DFT results

Task: estimate the r2SCAN+rVV10 result for Pb2BiAuTe2S3 [Pmmn].
Answer: states at the Fermi level 0.071 per eV per atom

In the lab, Pr2O2Te (I4/mmm) shows an optical gap of 2.6 eV (roughly, at an unstated temperature, from a diffuse-reflectance Tauc plot, on a powder).
Q: What does HSE06 give for Pr2O2Te [I4/mmm] (remark: 4f levels left out)?
A: The calculated band gap is 2.35 eV.

Q: What does r2SCAN+rVV10 give for BaSi2-type BaGe2?
A: The energy of formation is -0.64 eV/atom.

Measurements on unstrained AlPO4 (berlinite, hexagonal, P3121) find a refractive index of 1.529 (at 589 nm).
Q: What does HSE06+BSE give for cristobalite-type AlPO4 [I-4] (+2.25% uniaxial strain along [100])?
A: The binding energy of the lowest direct exciton is 1.567 eV and the refractive index at 589 nm with excitons is 1.539.

Q: What does r2SCAN+rVV10 give for strontium lanthanum tin selenide (Sr2LaSnSe5) [Cmc2_1]?
A: The plasma frequency is 1.82 eV, the rms Fermi velocity is 3.98 ×10⁵ m/s, the resistivity times mean free path is 64.1 ×10⁻¹⁶ Ω m², the lowest plasma frequency is 0.18 eV, the highest plasma frequency is 2.57 eV and the resistivity times mean free path along best axis is 33.6 ×10⁻¹⁶ Ω m².

Q: What does r²SCAN give for the (101) facet of Ni-Pt compound NiPt4 [I4/m] (top layer half a plane of Ni, then Pt)?
A: The work function is 5.15 eV.

Q: What does r2SCAN+rVV10 give for thallium barium uranium telluride (Tl3Ba2UTe6) [C2/m]?
A: The mean electron mass is 5.10 m_e.

Task: estimate the r2SCAN + spin-orbit coupling result for hole transport in BaSr2AlO4F [I4/mcm].
Answer: Seebeck coefficient at 900 K (doping 1e+18 per cm³) 791 μV/K, Seebeck coefficient at 900 K (doping 1e+19 per cm³) 592 μV/K, Seebeck coefficient at 900 K (doping 1e+20 per cm³) 394 μV/K and Seebeck coefficient at 900 K (doping 1e+21 per cm³) 197 μV/K

Task: estimate the r²SCAN result for the Ta-V-W compound TaV5W4 [P4/mmm].
Answer: energy of formation -0.06 eV/atom

Task: estimate the HSE06 result for sulfur incorporated on the carbon sublattice (next to 6 V) in niobium vanadium carbide (NbVC) [P3m1] (1 out of 12).
Answer: substitution energy 0.23 eV

Task: estimate the B1WC result for ZrSn2S3Se3 [P3m1].
Answer: calculated smallest direct gap 2.045 eV

Task: estimate the r²SCAN result for Ag2Rh2TiS6 [C2/m].
Answer: electrons per atom (filled shells, Ag 4d) 9.8, band centre from the valence band top (filled shells, Ag 4d) -3.56 eV, electrons per atom (filled shells, Rh 4d) 7.8, band centre from the valence band top (filled shells, Rh 4d) -2.73 eV, electrons per atom (filled shells, Ti 3d) 2.5 and band centre from the valence band top (filled shells, Ti 3d) -3.36 eV